Calculated properties

compound, symmetry, case, method, remark, result, experiment
fcc Ir, Fm-3m, -, r2SCAN, -, modulus of rigidity 239 GPa; E 593 GPa; lateral contraction ratio ν 0.24; calculated density 22.5 g/cm³; bulk modulus under hydrostatic loading 380 GPa; Ranganathan–Ostoja-Starzewski anisotropy index 0.17, "shear modulus = 210 GPa (fcc), Young's modulus = 520 GPa (polycrystal, annealed), Poisson's ratio = 0.26 (fcc, 293 K), density = 22.65 g/cm³ (fcc, 0 K), bulk modulus = 364 GPa"
monoclinic Rb₃TlO₃, C2/m, -, r2SCAN, -, energy spacing of the two uppermost valence bands 0.00 eV, -
rhombohedral Sc₂Cu₁₇(01-15), R-3m, -, r2SCAN, -, surface energy γ 1.64 J/m^2, -
monoclinic Ba₂YTe₃, C2/m, -, r2SCAN+rVV10, -, Vzz at the Y nucleus 0.45 ×10²¹ V/m²; quadrupole asymmetry parameter for yttrium 0.63, -
rhombohedral La₂AsTe, R-3m, -, r2SCAN+rVV10, -, computed band gap including spin-orbit coupling 0.00 eV, -
BaTiO3, Amm2, "(010) surface, ending in half a plane of O over BaTiO", r2SCAN, -, position of filled surface states above the valence band edge 0.11 eV; directionally averaged tensile surface stress -0.1 N/m, -
amorphous 55HfO₂·45SrO, -, -, r2SCAN+rVV10, a learned potential made the glass, mass density (ρ) 7.065 g/cm³; E 92.360 GPa; average cation coordination 6.204; average bond length 2.312 Å; energy of formation from the elements -3.552 eV atom⁻¹, -
CaZnF₄(001) grown on monoclinic BiVO₄(010), -, -, r2SCAN+rVV10 with HSE06 band edges, -, Ev(CaZnF₄) - Ev(BiVO₄) -2.85 eV; Ec(CaZnF₄) - Ec(BiVO₄) 1.84 eV, -
BaS(100) on an Ag₂GeO₃(001) substrate, -, -, r2SCAN+rVV10, -, interface separation energy 1.21 J/m^2; d_min (film–substrate) 2.41 Å; interfacial dipole shift -2.01 eV, -
orthorhombic MoZn₅, Cmmm, -, r2SCAN, -, C44 84.0 GPa; C55 88.4 GPa; C66 82.3 GPa, -
monoclinic C₁₂H₁₅N₃O₇S, P2₁, -, r2SCAN+SOC, -, VB spin splitting 0.00 meV; conduction band spin-splitting energy 0.00 meV, -
monoclinic Ba₂PH, P2₁/c, -, r2SCAN+rVV10, -, B/G ratio 1.78; longitudinal acoustic velocity 3.62 km/s; sound velocity vT (shear mode) 2.05 km/s; mean acoustic wave velocity 2.28 km/s; Debye temperature TD 221 K; minimum lattice thermal conductivity κ_min 0.45 W/m·K, -
rhombohedral CuTaO₃, R-3, -, r2SCAN, -, average QTAIM charge of Cu 0.86 e; average QTAIM charge of Ta 2.91 e; average QTAIM charge of O -1.26 e, -
orthorhombic Ni₅Al₃, Cmmm, +3% biaxial strain in the (010) plane, OFR2, -, density of states N(E) averaged over approximately EF ± 0.2 eV 0.456 states/eV per atom; E_strained − E_unstrained 13.29 meV per atom; average of the two in-plane principal stresses (tension taken as positive) 6.023 GPa, -
monoclinic PbSn₃S₆, P2₁/m, -, r2SCAN+rVV10, -, energy above the convex hull 61 meV per atom; E_coh 3.70 eV atom⁻¹; calculated density 5.18 g/cm³; formation energy per atom including spin-orbit coupling -0.471 eV atom⁻¹, -
orthorhombic ScHf₂Cu₄Si₄, Immm, -, r2SCAN, -, average volume of scandium atoms by Bader partitioning 11.2 Å^3; average volume of hafnium atoms by Bader partitioning 13.6 Å^3; average volume of copper atoms by Bader partitioning 13.2 Å^3; average volume of silicon atoms by Bader partitioning 17.5 Å^3, -
cubic Rh₇Pt, Fm-3m, -, r2SCAN, -, volume per atom 13.9 Å^3/atom, -
monoclinic NbV₂Se₄, C2/m, -, HSE06, -, computed direct band gap 0.82 eV, -
monoclinic Nb₂PdSn, P2₁/m, -, r2SCAN, -, C46 4.4 GPa, -
orthorhombic Cs₃US₄, Cmmm, -, r2SCAN+rVV10, -, electron effective mass 13.00 m0, -
monoclinic C₆H₁₀EuN₃O₁₁P₂, C2/c, -, r2SCAN+rVV10, -, "single-axis rms displacement u_rms (Eu, 298 K) 0.097 Å; single-axis rms displacement u_rms (C, 298 K) 0.129 Å; single-axis rms displacement u_rms (P, 298 K) 0.108 Å; single-axis rms displacement u_rms (O, 298 K) 0.156 Å; single-axis rms displacement u_rms (N, 298 K) 0.131 Å; single-axis rms displacement u_rms (H, 298 K) 0.210 Å", -
In4Se3, Pnnm, -, AM05, -, longitudinal wave velocity vl 2.91 km/s; shear sound velocity 1.65 km/s; Debye temperature TD 179 K, "longitudinal speed of sound = 3.15 km/s (polycrystal, ultrasonic measurement), transverse speed of sound = 1.81 km/s (polycrystal, ultrasonic measurement), Debye temperature = 198 K (from elastic constants, ultrasonic pulse-echo)"
tetragonal AgIn₂SbTe₂, I-4m2, -, r2SCAN+SOC, -, Eg (r2SCAN+SOC) 0.00 eV, -
Ta2SiGe, Amm2, -, PBEsol, -, lowest zone-center optical phonon frequency (negative if imaginary) 108.7 cm-1, -
trigonal SrZrRuO₆, P-31c, -, r2SCAN, -, Vzz at the O nucleus 4.93 ×10²¹ V/m²; quadrupole asymmetry parameter for oxygen 0.68; absolute value of the nuclear quadrupole coupling constant of oxygen 3.05 MHz; highest zero-field quadrupole resonance frequency of the O nuclei 0.852 MHz, -
hexagonal LiTcO₄·3H₂O, P6₃mc, -, r2SCAN+rVV10, -, energy above the convex hull 0.0 meV per atom; E_coh 4.18 eV atom⁻¹; calculated density 2.66 g/cm³, -
triclinic Sr₂As₆O₁₁, P1, -, r2SCAN, -, minimum As–O interatomic distance 1.67 Å; minimum Sr–O interatomic distance 2.51 Å, -
orthorhombic SnPSe, Pnna, -2% biaxial strain in the (001) plane, r2SCAN+rVV10, -, electron effective mass 0.65 m0, -
tetragonal ordered Hf₀.₅Ti₀.₅O₂, I4₁/a, "substitutional F on the O site (F_O), in the growth that favours it most", r2SCAN with HSE06 band edges, further charges may be stable, defect formation energy with EF halfway between the VBM and CBM -1.07 eV, -
amorphous 72.1ZnO·9.3In₂O₃·18.6WO₃, -, -, r2SCAN+rVV10, a learned potential made the glass, mass density (ρ) 6.253 g/cm³; E 87.304 GPa; average cation coordination 4.669; average bond length 1.995 Å; energy of formation from the elements -1.797 eV atom⁻¹, -
Ba2ZnUSe5, Cmc21, -, r2SCAN+rVV10, -, energy above the convex hull 0.0 meV per atom; E_coh 4.65 eV atom⁻¹; calculated density 6.18 g/cm³; formation energy per atom including spin-orbit coupling -1.802 eV atom⁻¹, -
monoclinic Pb₂NbO₂(SeO₃)₂Cl, P2₁, "O vacancy defect (Vac_O), site 2a at 0.33 0.51 0.76", r2SCAN with HSE06 band edges, further charges may be stable, zero-phonon line (ZPL) for hole capture at q = 0 2.15 eV; E_rel (h⁺ capture at q = 0) 0.98 eV; mean phonon energy ħω for hole capture at q = 0 55 meV; classical NMP hole-capture barrier (initial charge state 0) 0.35 eV; PL band maximum ħω_max for radiative capture of a VBM hole in charge state 0 1.17 eV; emission linewidth at room temperature for hole capture by the 0 charge state 0.62 eV, -